Simulation summary

1. Ba8AuBi5 (I-4): r2SCAN+rVV10 shifted to the HSE06 gap index of refraction at 589 nm for light polarized perpendicular to the c-axis 4.05, refractive index at 589 nm for light polarized along c 3.92
2. triclinic C8H17NSSi (P-1): r2SCAN+rVV10 electron effective mass m* 3.30 m0
3. CuF2 (Pa-3): DFT (r2SCAN) density of states N(E) averaged over approximately EF ± 0.4 eV 0.487 states/eV per atom, spin polarization near the Fermi level -100 %, highest spin magnetic moment among all atomic sites 0.755 Bohr magnetons [experimental value: CuF2 (monoclinic distorted rutile, P21/c): ordered moment 0.75 μB (for Cu, neutron powder diffraction)]
4. cubic cobalt gold sulfide Co5AuS8 (F-43m): DFT (r2SCAN) B0 116 GPa
5. orthorhombic Mg-Ru-In compound MgRuIn (Pmmm): hybrid DFT (HSE06) lowest ω_opt(Γ) (< 0 if imaginary) 130.4 1/cm
6. monoclinic RuPS (P21/c), holes: HSE06 + SOC Seebeck coefficient (1e+18 cm⁻³ doping, 600 K) 647 uV/K, Seebeck coefficient (1e+19 cm⁻³ doping, 600 K) 450 uV/K, Seebeck coefficient (1e+20 cm⁻³ doping, 600 K) 262 uV/K, Seebeck coefficient (1e+21 cm⁻³ doping, 600 K) 124 uV/K
7. VS (P63/mmc), (10-12) surface, ending in S over 2 V, from the bulk band edges: hybrid DFT (HSE06) surface ionization potential 4.93 eV
8. orthorhombic Mo-Ru-Al compound MoRu4Al3 (Cmmm), Cmmm order with 33% unlike pairs: SCAN+rVV10 theoretical bandgap energy 0.00 eV
9. BaTiAsPO8 (P3): SevenNet-l3i5 (machine-learned potential) B0 41 GPa
10. orthorhombic AgLaSrSe2S (Cmcm): r2SCAN + SOC equilibrium electron-hole pair density of the undoped crystal at 900 K 8.2e+14 per cm³
11. orthorhombic OsAs2(010)/cubic CdS(110) heterostructure: r2SCAN+rVV10 with HSE06 band edges VBO (OsAs2 − CdS) 0.73 eV, CBO (OsAs2 − CdS) -0.12 eV
12. tetragonal Cr2Sr2OS2F2 (I4/mmm), at 12 GPa: hybrid DFT (HSE06) highest spin magnetic moment among all atomic sites 3.192 Bohr magnetons
13. rhombohedral rubidium praseodymium sulfide RbPrS2 (R-3m): hybrid DFT (HSE06) (remark: 4f levels left out) theoretical Eg^dir 3.57 eV
14. rhombohedral Pd6Ba2SbAs (R-3m): DFT (r2SCAN) (remark: metallic, and in good metals electrons carry most of the heat) ratio of bulk to shear moduli (K/G) 3.80, longitudinal speed of sound 3.79 km s⁻¹, S-wave velocity VS 1.67 km s⁻¹, mean sound velocity vm 1.89 km s⁻¹, TD 198 K, amorphous limit of the lattice thermal conductivity 0.49 W m-1 K-1
15. cubic MnBa2TeO6 (Fm-3m), at 600 K: r2SCAN+U 50% quantile of the κL-weighted phonon frequency distribution for a 100 nm grain size 80 1/cm, 90% quantile of the κL-weighted phonon frequency distribution for a 100 nm grain size 233 1/cm
16. Ca6Cr2N6H (R-3): DFT (r2SCAN) VB1–VB2 splitting in the spin channel of the VBM 0.00 eV